DFT results

Compound & Symmetry & Theory & Remark & Volume per atom [A^3/atom] & measured \\
\hline
GeN & Pnnm & DFT-HSE06 & - & 14.5 & - \\
Sr$_{2}$Cu$_{3}$GaAl$_{4}$ & P$\bar{4}$m2 & DFT-r2SCAN & - & 19.5 & - \\
TiAl$_{5}$ & Cmmm & DFT-r2SCAN & - & 15.8 & - \\
Pb$_{2}$O$_{3}$ (lead sesquioxide) & R$\bar{3}$ & DFT-r2SCAN & doubtful: it relaxed to a cell whose proportions differ from the given one's by over 8% & 17.8 & Pb2O3 (P21/c): volume = 15.28 Å³/atom (diffraction) \\
Sc$_{2}$Rh$_{4}$CdAl & P4/mmm & DFT-HSE06 & - & 15.5 & - \\
C2N4O4Se3 & C2/c & r²SCAN+D3(BJ) & - & 15.9 & - \\
La$_{2}$MgCu$_{2}$ & P4/mbm & r²SCAN+rVV10 & - & 24.3 & volume = 24.86 Å³/atom (diffraction) \\
InPd5As & P4/mmm & DFT-PBEsol & - & 15.8 & - \\